DFT results

With r2SCAN, we obtain for the C interstitial in amorphous scandium-oxygen (40 at.% Sc and 60 at.% O) (average over sites) (remark: the same calculation in HSE06 failed its lab check; a learned potential made the glass) an E(4+/3+) - E_VBM of 2.83 eV, an E(3+/2+) - E_VBM of 1.38 eV, an E(2+/+) - E_VBM of 2.83 eV, an E(+/0) - E_VBM of 2.61 eV, an E(0/-) - E_VBM of 2.66 eV and an E(-/2-) - E_VBM of 2.95 eV.
With PBEsol+SOC, we obtain for CdZnPt₈Co₂ (I4/mmm) an average DOS within approximately ±0.4 eV of the Fermi level of 0.870 states/eV per atom, a highest spin magnetic moment among all atomic sites of 1.945 μB and a magnitude of the largest atomic orbital magnetic moment of 0.062 μB.
With r2SCAN, we obtain for TiV2Cr (P4/mmm) a 3d orbital population per Ti atom (occupied states) of 3.0, a Ti 3d-band center vs. E_F (occupied states) of -1.27 eV, a 3d orbital population per V atom (occupied states) of 3.9, a V 3d-band center vs. E_F (occupied states) of -1.42 eV, a 3d orbital population per Cr atom (occupied states) of 5.2 and a Cr 3d-band center vs. E_F (occupied states) of -1.66 eV.
With r2SCAN, we obtain for the (101) facet of Sc₄Se₃S₂ (C2/m) (terminated by Sc₄Se₃S₂ over Sc₄Se₃S₂) an isotropic part of the surface stress tensor (positive for tension) of 0.9 N/m.
Calculations on VCl3 (P-1) with r2SCAN+U+rVV10 yield an average volume per atom of 23.1 Å³ per atom. Experiment gives VCl3 (R-3) a volume of 22.62 Å³/atom (diffraction).
Calculations on Zr₄GeAs (P4/mcc) with r2SCAN yield a real part of the relative permittivity at 633 nm of 1.8 and an absorptive part ε_2 of the complex permittivity for 633 nm light of 21.
Calculations on Ga₄SnO₇ (Pc) with r2SCAN yield an average volume per atom of 14.1 Å³ per atom.
With r2SCAN+SOC, we obtain for Cd₇MgSSe₇ (P3m1) (ε_biax = -0.5% in the (0001) plane) an average volume per atom of 27.9 Å³ per atom.
With r2SCAN, we obtain for PdNiGe (P4/nmm) a plasma frequency ω_p of 3.4 eV, a r.m.s. band velocity at the Fermi level of 0.62 ×10⁶ m/s, a logarithmic average phonon frequency ω_log of 13 meV, a coupling-weighted RMS phonon energy of 17 meV, an Eliashberg function moment 2∫ω α²F(ω) dω of 35 meV² and a phonon energy at which the cumulative electron-phonon coupling λ(ω) reaches half its total of 12 meV.
With r2SCAN+rVV10, we obtain for amorphous lanthanum aluminum oxide (Al/(La+Al) = 0.19) (remark: a learned potential made the glass) a minimum thermal conductivity κ_min at 300 K from the Cahill model of 0.76 W/mK, a Cahill–Pohl κ_min in the high-temperature limit of 0.83 W/mK, a longitudinal acoustic (LA) sound velocity v_LA of 4.80 km s⁻¹ and a transverse speed of sound of 2.39 km s⁻¹.
With r2SCAN+rVV10, we obtain for Tl3Y3SnS8 (R-3m) a m*_DOS (electrons) of 0.86 m0, an effective density of states at the conduction band edge at 300 K of 2e+19 cm⁻³, an E_CB2 − E_CB1 of 1.64 eV, a hole effective mass m_h* of 0.45 m0, a hole density-of-states effective mass of 0.56 m0 and a N_V (300 K) of 1e+19 cm⁻³.
With r2SCAN, we obtain for SnCu₈ (I4/mmm) an imaginary part of the dielectric constant due to interband transitions at 3 eV of 8.8 and an imaginary part of the dielectric constant due to interband transitions at 5 eV of 6.8.
With r2SCAN, we obtain for the 119Sn Mössbauer spectrum of Sn₂NiCe (Cmcm) an average Mössbauer isomer shift (IS) referenced to CaSnO₃ or SnO₂ of 1.78 mm/s.
With HSE06 + spin-orbit coupling, we obtain for AuLa₂P₂O (C2/m) a lowest principal conductivity over scattering time at 300 K without doping of 0.020 ×10¹⁸ per Ω m s, a lowest principal conductivity over scattering time at 600 K without doping of 0.35 ×10¹⁸ per Ω m s and a lowest principal conductivity over scattering time at 900 K without doping of 1.1 ×10¹⁸ per Ω m s.
Calculations on an In-on-Ag antisite in silver indium tungsten oxide (P2/c) with r2SCAN with HSE06 band edges (remark: further charges may be stable) yield an emission bandwidth at 300 K for hole capture by a center of charge 0 of 0.48 eV.
With r2SCAN+rVV10 with HSE06 band edges, we obtain for a missing Th atom in ThBa₃Se₅S₂ (Imm2) (remark: further charges may be stable) a ZPL of the conduction-band-to-defect transition (initial charge state -1) of 1.28 eV, a lattice relaxation energy for electron capture by the -1 charge state of 0.42 eV, a mean energy of the phonons coupled to electron capture by a center of charge -1 of 34 meV, a lower-bound Huang-Rhys factor for capture of an electron by the defect with charge -1 of 12.5, a classical barrier height E_b for radiationless electron capture at defect charge -1 of 0.44 eV and an E_em (radiative e⁻ capture, initial charge -1) of 0.86 eV.
With HSE06+D3, we obtain for Ag2InGaPo4 (I-4) an enthalpy of formation of -0.09 eV per atom.
With HSE06, we obtain for the O self-interstitial in Cs₃IO₅ (Cmcm) an E(-/2-) - E_VBM of 2.18 eV and an E_CBM - E(-/2-) of 1.80 eV.
Calculations on Ga₂CaI₆ (R3) with r2SCAN+rVV10 yield a Pugh's ratio B/G of 1.55, a P-wave velocity V_P of 2.14 km s⁻¹, a transverse elastic wave velocity v_t of 1.26 km s⁻¹, a mean sound velocity v_m of 1.39 km s⁻¹, a T_D of 122 K and an amorphous limit of the lattice thermal conductivity of 0.22 W/mK.
With PBEsol, we obtain for FrAuS (Cmcm) an electron effective mass m* of 0.24 m0.
Calculations on Gd₃SbO₃ (C2/m) with r2SCAN and PBEsol yield a highest polar LO phonon frequency of 542 cm^-1.
Calculations on Al₂In₃AsSb₄ (R3m) with HSE06 yield a computed direct band gap of 0.344 eV.
Calculations on the (101̄) facet of CdMgTe₂ (Pm) (terminated by half a plane of Cd over 2 Te, from the bulk band edges) with HSE06 yield a valence band maximum below the vacuum level of 5.92 eV.
With HSE06, we obtain for InNb3O9 (P21) a computed smallest direct gap of 4.42 eV and a computed band gap with SOC of 4.29 eV.
Calculations on IrRhCa (Imma) with r2SCAN yield a plasma frequency ω_p of 4.21 eV, an rms electron group velocity at E_F of 3.85 ×10⁵ m/s, a resistivity–mean free path product (ρλ) of 12.5 ×10⁻¹⁶ Ω m², a minimum plasma energy ħω_p of 3.85 eV, a maximum Drude plasma frequency of 4.74 eV and a resistivity–mean free path product along the best axis of 9.81 ×10⁻¹⁶ Ω m².
With r2SCAN, we obtain for Rh₂ZnSe₄ (Fd3̄m) a shear elastic modulus of 39.3 GPa, an elastic modulus of 104 GPa, a Poisson's ratio σ of 0.32, a ρ of 6.83 g/cm^3, a K of 95.1 GPa and a universal anisotropy index A^U of 0.10.
Calculations on Al₃MgB₈ (P6/mmm) (NM calculation) with r2SCAN yield an average volume per atom of 8.6 Å³ per atom.
With r2SCAN, we obtain for Pd₉Si₂Sb (P4/mmm) a density of states at the Fermi level with spin-orbit coupling of 0.32 per eV per atom.
With r2SCAN, we obtain for Ti₃ZrSi₄ (Cm) (+1% uniaxial deformation along [100]) a computed bandgap energy of 0.00 eV.
With HSE06 + spin-orbit coupling, we obtain for free carriers (electrons) in cubic cesium strontium chloride (Pm3̄m) a Seebeck coefficient S at T = 300 K and doping concentration 1e+18 cm⁻³ of -380 μV K⁻¹, a Seebeck coefficient S at T = 300 K and doping concentration 1e+19 cm⁻³ of -192 μV K⁻¹ and a Seebeck coefficient S at T = 300 K and doping concentration 1e+20 cm⁻³ of -58 μV K⁻¹.
Calculations on antimony(III) sulfide (P1̄) with r2SCAN+rVV10 yield a mean atoms-in-molecules (AIM) basin volume for Sb of 25.0 Å^3 and a mean atoms-in-molecules (AIM) basin volume for S of 30.0 Å^3.
With r2SCAN+rVV10, we obtain for C30H24MnN4O8 (P-1) a 2p orbital population per N atom (occupied states) of 3.1, a centroid of the occupied N 2p PDOS (E_VBM = 0) of -6.10 eV, a 1s orbital population per H atom (occupied states) of 0.6, a centroid of the occupied H 1s PDOS (E_VBM = 0) of -7.37 eV, a 3d orbital population per Mn atom (occupied states) of 5.2 and a centroid of the occupied Mn 3d PDOS (E_VBM = 0) of -1.94 eV.